Computed values

[DFT-r2SCAN] Hf2MnFe (P4/mmm, no. 123): E_f = -0.04 eV per atom
[optPBE-vdW] Mo3ZrS7Te (Pm, no. 6): density of states N(E) averaged over approximately E_F ± 0.4 eV = 0.368 states/eV per atom
[r²SCAN+rVV10 shifted to the HSE06 gap] RbKMg2As2 (P4mm, no. 99): n_o(589 nm) = 2.93, refractive index n in the crystallographic c direction at λ = 589 nm = 2.81
[r²SCAN+rVV10] NaInNpCl6 (P-31c, no. 163): average electron effective mass = 26.00 m_e
[DFT-r2SCAN] Ra2GdTaO6 (Fm-3m): number of electrons in occupied 5d states per Gd atom = 1.3, barycentre of the filled part of the Gd 5d band referenced to the valence band edge E_v = -2.43 eV, number of electrons in occupied 4f states per Gd atom = 7.1, barycentre of the filled part of the Gd 4f band referenced to the valence band edge E_v = -1.95 eV, number of electrons in occupied 5d states per Ta atom = 2.4, barycentre of the filled part of the Ta 5d band referenced to the valence band edge E_v = -3.15 eV
[r²SCAN+U] GeWO4 (Cmmm, no. 65): mass density = 8.51 g/cm3, E_hull (compound itself excluded from the hull) = 15 meV per atom
[DFT-r2SCAN] A15 Mo3Os (Pm-3n): total magnetic moment per atom = 0.00 μB per atom
[DFT-r2SCAN] Ca2Rh4GaAs3 (P-4m2, no. 115): plasma frequency ω_p = 3.56 eV, root-mean-square Fermi velocity = 4.29 ×10⁵ m/s, bulk resistivity × electron mean free path = 18.4 ×10⁻¹⁶ Ω m², smallest principal plasma frequency = 2.73 eV, ħω_p (max) = 3.90 eV, electrical resistivity times electron mean free path (ρ·λ) for transport along the best axis = 15.1 ×10⁻¹⁶ Ω m²
[DFT-r2SCAN] Fe2Ni2Ir (Pmmm, no. 47): maximum local magnetic moment = 3.22 μB, saturation magnetization = 0.95 T, absolute spin polarisation at the Fermi level = 34 %, min(E_non-FM) − E_FM = -57 meV per magnetic atom
[r²SCAN shifted to the HSE06 gap] Li3TcO4 (Pmmn, no. 59): absorption threshold for vertical transitions at α = 1 μm⁻¹ = 3.11 eV, calculated onset–gap separation (E_onset − E_gap) = 0.11 eV, absorption threshold for vertical transitions at α = 10 μm⁻¹ = 3.27 eV, absorption coefficient at 589 nm from direct transitions = 0.00 per μm, limiting efficiency of a 0.5-micrometre-thick solar cell based on the direct absorption spectrum = 3.2 %
[r²SCAN+rVV10 with HSE06 band edges] Fm-3m NaBr(100)/I-42d CdGeAs2(110) stack, coincidence cell 4: valence-band edge of NaBr above that of CdGeAs2 = -2.09 eV, conduction-band edge of NaBr above that of CdGeAs2 = 2.79 eV
[DFT-r2SCAN] Ta6NbBi (Pm-3, no. 200): volume per atom = 18.9 Å³/atom
[the study of doping limits (r²SCAN, against HSE06's band edges)] Cu2HgSnSeS3 (Cm): n-type Fermi-level limit below E_C = -0.13 eV, p-type doping limit above the VBM = 0.19 eV, larger of the doping-limit offsets E_C − E_lim(n) and E_lim(p) − E_V = 0.19 eV
[r²SCAN+rVV10] Li2InGaTe4 (I-4, no. 82): ΔE(VB1–VB2) = 0.06 eV
[r²SCAN+rVV10] Cs3ThU3Se8 (R-3m, no. 166): EFG V_zz (Cs) = -11.3 ×10²¹ V/m², η of the EFG at Cs = 0.51, size of the Cs NMR quadrupolar coupling C_Q = 0.937 MHz, Cs NQR frequency ν_NQR (highest line) = 0.195 MHz, EFG V_zz (Th) = 11.3 ×10²¹ V/m², η of the EFG at Th = 0.00
[DFT-r2SCAN] Sr2MgZn2 (C2/c, no. 15): shear modulus = 12.2 GPa, Young modulus = 32.2 GPa, Poisson's ratio ν = 0.32, mass density = 3.78 g/cm3, B = 29.4 GPa, universal anisotropy factor A_U = 0.67
[r²SCAN+U] manganese(II) antimonate (C2/m, no. 12): EFG V_zz (Mn) = -0.91 ×10²¹ V/m², η of the EFG at Mn = 0.04, size of the Mn NMR quadrupolar coupling C_Q = 7.28 MHz, Mn NQR frequency ν_NQR (highest line) = 2.18 MHz
[DFT-r2SCAN] Sc4AgGaAl2 (10-11) surface (R-3m, no. 166), Sc termination above Al, Sc and Ga: work function φ = 3.36 eV
[r²SCAN+rVV10] beta-TeO2 (Pbca), at 300 K: a-axis κ_ph within one 100 nm crystallite = 3.0 W/mK, b-axis κ_ph within one 100 nm crystallite = 5.2 W/mK, lattice thermal conductivity along the c axis within a single 100 nm grain = 0.96 W/mK
[r²SCAN+rVV10] amorphous Ti88Bi12 oxide (remark: a learned potential made the glass): mean Born charge of Bi = 4.85 e, mean Born charge of O = -2.69 e, mean Born charge of Ti = 5.28 e
[r²SCAN+U] KCrF3 (C2/m): Néel temperature = 76 K, T_MF = 134 K, Weiss temperature = 115 K; vs experiment: Néel temperature = 79.5 K (where incommensurate order sets in, from the heat capacity, on a polycrystal); KCrF3 (I4/mcm): Curie-Weiss temperature = 0 K (fitted 85-350 K)
[optB86b-vdW] Zn3P2S8 (P-4n2, no. 118): volume per atom = 21.1 Å³/atom; vs experiment: volume = 21.31 Å³/atom (diffraction)
[DFT-HSE06] Li2Mg4BiSbTe2 (Cm): calculated E_g = 1.91 eV
[DFT-r2SCAN] Ba2Gd(BO3)2Cl (P21/m), (100) surface, ending in O over Ba, from the bulk band edges: valence band maximum below the vacuum level = 5.84 eV